Calculated properties

Q: What does r2SCAN+D3(BJ)-ATM give for 4H-gallium(II) selenide (+1.2% biaxial strain in the (0001) plane) (remark: without LO-TO splitting)?
A: The highest Γ-point phonon frequency is 305 cm-1.
In experiments on unstrained GaSe (hexagonal layered, epsilon or beta polytype, P-6m2), the highest zone-centre phonon is 308.5 cm⁻¹ (single crystal, Raman scattering).